Simulation summary

Within evGW0@r2SCAN, AgGaS2 (R-3m) is found to have a calculated band gap of 1.89 eV. In the lab, AgGaS2 (I-42d) shows a band gap of 2.7 eV (300 K, thermal gap).
Ti2Ru3 (I4/mmm) was studied in DFT (r2SCAN), where its calculated band gap equals 0.00 eV.
Ba3 Bi4 Sc2 (C2/m, no. 12) was studied in evGW0@r2SCAN (remark: doubtful: the step to a band edge, which was taken from another method's bands, may not hold here), where its calculated band gap equals 1.08 eV.
La2 O6 Pd1 Rh1 (C2/m, no. 12) was studied in hybrid DFT (HSE06), where its calculated band gap equals 1.73 eV.
Within hybrid DFT (HSE06), Ag2CuHF6 (Pmn21) is found to have a calculated band gap of 0.56 eV.
Within hybrid DFT (HSE06), Ag2 Ge1 O4 (Fddd, no. 70) is found to have a calculated band gap of 1.56 eV.
Within DFT (r2SCAN), Mo3 Si4 Tb2 (P2$_1$/c, no. 14) (remark: 4f levels left out) is found to have a calculated band gap of 0.00 eV. Measurements on it find a band gap of 0 eV (a metal, no gap).
Within HSE03+SOC, a (010)-oriented Cs2 Pb1 S4 Zn2 surface (C2/m, no. 12) (d$_{slab}$ = 6.1 Å) is found to have a calculated band gap of 2.14 eV.
LaAgPoS (R-3m) was studied in hybrid DFT (HSE06), where its calculated band gap equals 1.91 eV.
Ac1 I1 S1 (R$\bar{3}$m, no. 166) was studied in hybrid DFT (HSE06), where its calculated band gap equals 3.96 eV.
Within hybrid DFT (HSE06), Cd1 La2 O6 Pd1 (P2$_1$/c, no. 14) is found to have a calculated band gap of 2.95 eV.
Within r2SCAN+rVV10, ordered NiTe$_{0.5}$S$_{0.5}$ (P$\bar{6}$m2, no. 187) is found to have a calculated band gap of 0.00 eV.
C49 TiSi$_2$ (Cmcm, no. 63) was studied in hybrid DFT (HSE06), where its calculated band gap equals 0.00 eV. Experimentally, TiSi2 (Cmcm) has a band gap of 0 eV (C49, metallic, no gap).
Within hybrid DFT (HSE06), Cd1 Cl6 In1 K1 (P312, no. 149) is found to have a calculated band gap of 5.07 eV.
Bi1 H1 Rb2 Zn1 (P2$_1$/m, no. 11) was studied in hybrid DFT (HSE06), where its calculated band gap equals 1.69 eV.
Within DFT (r2SCAN), α-TeO$_2$ is found to have a calculated band gap of 3.43 eV. In the lab, TeO2 (P41212) shows an optical gap of 3.5 eV.
Mn1 Pb5 S6 (C2/m, no. 12) was studied in hybrid DFT (HSE06), where its calculated band gap equals 1.40 eV.
Within r2SCAN+rVV10, RuCu5Al4 (P3m1) is found to have a calculated band gap of 0.00 eV.
Bi1 S3 Sc1 (R3c, no. 161) (start: r²SCAN) was studied in GW (G0W0@r2SCAN), where its calculated band gap equals 2.65 eV.
Within hybrid DFT (HSE06), O7 Sr2 Ta2 (Cmcm, no. 63) is found to have a calculated band gap of 4.42 eV. Experimentally, O7 Sr2 Ta2 (Cmcm) has a band gap of 4.6 eV (powder).
β-HfMo$_2$O$_8$ ((001) in-plane biaxial strain of +2%, no out-of-plane cell relaxation) was studied in DFT (r2SCAN), where its calculated band gap equals 3.24 eV.
Within hybrid DFT (HSE06), ordered Pd$_3$AuMg$_{1.5}$Cd$_{0.5}$ (I4mm, no. 107) (lattice fixed to that of Pd$_6$Au$_2$Zn$_3$Cd) is found to have a calculated band gap of 0.00 eV.
Within r2SCANh, rutile SnO2 (P42/mnm) is found to have a calculated band gap of 2.63 eV. In the lab, SnO2 (P42/mnm) shows a band gap of 3.6 eV (tetragonal).
Cu2 La1 O4 Sb2 Se2 (I4/mmm, no. 139) was studied in r2SCAN+rVV10, where its calculated band gap equals 0.00 eV.
C1 S2 (Cmce, no. 64) (under biaxial strain of -1.6% in the (001) plane) was studied in HSE06+D3, where its calculated band gap equals 4.29 eV.
Within PBE0, ordered Ba$_{0.75}$Ca$_{0.25}$O (Amm2, no. 38) is found to have a calculated band gap of 4.47 eV.
Within DFT (PBEsol), Ga1 Rh1 (P2$_1$3, no. 198) (under biaxial strain of -1% in the (001) plane) is found to have a calculated band gap of 0.00 eV.
Within r2SCAN+rVV10, AgRuBrCl6 (P1) is found to have a calculated band gap of 0.20 eV.
Within hybrid DFT (HSE06), Zr3S4Te2 (P-3m1) (at 1.5 GPa) is found to have a calculated band gap of 0.00 eV.
Within hybrid DFT (HSE06), C$_7$H$_6$N$_4$S (P$\bar{1}$, no. 2) is found to have a calculated band gap of 2.85 eV.
a (10$\bar{1}$1)-oriented 9R Cu surface (d$_{slab}$ = 10.8 Å) was studied in hybrid DFT (HSE06), where its calculated band gap equals 0.00 eV. In the lab, bulk Cu (phase not stated) shows a band gap of 0 eV (a metal, no gap).
Within hybrid DFT (HSE06), Ba2 Bi1 Nb1 O6 (R$\bar{3}$, no. 148) (under biaxial strain of +1% in the (0001) plane) is found to have a calculated band gap of 3.19 eV. In experiments on Ba2 Bi1 Nb1 O6 (double perovskite, R-3), the band gap is 2.8 eV (film, 300 K, UV-vis-NIR absorption).